Calculated properties

1. Cu₄Mn₅F₁₈ [P2₁/c]: r2SCAN calculated VBM–CBM gap 0.4 eV
2. Cs₄RbAu₂Cl₃ [P2/m]: HSE06 calculated VBM–CBM gap 2.7 eV
3. Mg₃AgAl₃Si₂ [P6̄2m]: r2SCAN calculated VBM–CBM gap 0.0 eV
4. CaGa₂ [R3̄m]: PBEsol calculated VBM–CBM gap 0.0 eV
5. Pb₂SnS₂Se [Cm], (010) slab, 4.3 Å thick: r2SCAN calculated VBM–CBM gap 1.7 eV
6. Ni3Al2Si4 [P-3m1]: r2SCAN calculated VBM–CBM gap 0.0 eV
7. CuAgCl₂ [P4/mmm]: LDA (remark: doubtful: the gap is so narrow that the bands may be crossed or inverted) calculated VBM–CBM gap 0.1 eV
8. CdSO3 [P21/m], on the lattice of PbSO3: HSE06@PBE calculated VBM–CBM gap 3.2 eV
9. Cu₅Ti₂I₁₃ [P1]: HSE06 calculated VBM–CBM gap 1.0 eV
10. cubic cadmium peroxide [Pa3̄]: HSE06 calculated VBM–CBM gap 3.1 eV
11. antifluorite Li2S [Fm-3m]: HSE06 calculated VBM–CBM gap 4.4 eV
12. BaPb2HfO6 [R3]: HSE06 calculated VBM–CBM gap 3.5 eV
13. β-silicon nitride, (0001) slab, 7.3 Å thick: LDA calculated VBM–CBM gap 1.7 eV; vs expt.: bulk Si3N4 (amorphous): band gap = 5.0 eV (approximate value)
14. HfPtSi [F4̄3m], (111)-plane biaxial strain: +1.5%, cell clamped out of plane: GW (G₀W₀@PBE) calculated VBM–CBM gap 1.5 eV
15. SrPb2S3 [P-3m1]: HSE06 calculated VBM–CBM gap 1.8 eV
16. SrPbSnI₆ [R3m]: rev-vdW-DF2 calculated VBM–CBM gap 2.3 eV
17. KHgScS₃ [P2₁/m]: HSE06 calculated VBM–CBM gap 2.8 eV
18. Fr2TlScCl6 [P21]: HSEsol calculated VBM–CBM gap 5.1 eV
19. β-brass (CuZn) [Pm3̄m], under 4 GPa pressure: RPBE calculated VBM–CBM gap 0.0 eV; vs expt.: CuZn (Pm-3m) at ambient pressure: band gap = 0 eV (metallic, no gap)
20. H₄Si₆CO₁₂ [R3̄m]: an optimally tuned hybrid calculated VBM–CBM gap 10.5 eV
21. SrBeSiO4 [R3]: r2SCAN calculated VBM–CBM gap 5.0 eV
22. GaAl2N3 [I4/mmm], +2% uniaxial strain along [100]: rev-vdW-DF2 calculated VBM–CBM gap 2.5 eV; vs expt.: GaAl2N3 (alloy, P63mc): band gap = 4.87 eV (film, optical transmittance and reflectance)
23. Cd₅(BO₃)₃Cl [Cm]: HSE06 calculated VBM–CBM gap 3.5 eV
24. Cs₃TlBr₆ [R3̄c]: r2SCAN+rVV10 calculated VBM–CBM gap 1.4 eV
25. Li₂CuP [Cmcm]: HSE06 calculated VBM–CBM gap 0.6 eV
26. 2H-tungsten telluride [P6₃/mmc]: LDA calculated VBM–CBM gap 0.8 eV; vs expt.: WTe2 (Pmn21): band gap = 0.07 eV (nanostructure, 1 layer, micro-focus laser ARPES at 30-40 K)
27. PrNi2Pt3 [P6/mmm]: r2SCAN (remark: 4f levels left out) calculated VBM–CBM gap 0.0 eV
28. YScAlN₃ [P3m1], (0001)-plane biaxial strain: -3%, cell clamped out of plane: GW (G₀W₀@PBE) calculated VBM–CBM gap 0.8 eV
29. KBr2Cl [P2/m]: PBE0 calculated VBM–CBM gap 3.8 eV
30. Cu₂GaAlTe₄ [I4̄2m]: HSE06 calculated VBM–CBM gap 1.1 eV; vs expt.: Cu2GaAlTe4 (alloy, I-42d): band gap = 1.42 eV (nanostructure)
31. CaEr2O4 [Pnma]: HSE06 (remark: 4f levels left out) calculated VBM–CBM gap 5.4 eV
32. 2H-SnS2 [P-3m1], at 1.5 GPa: PBE+D3(BJ) calculated VBM–CBM gap 1.0 eV; vs expt.: SnS2 (P-3m1): band gap = 2.1 eV (n-type)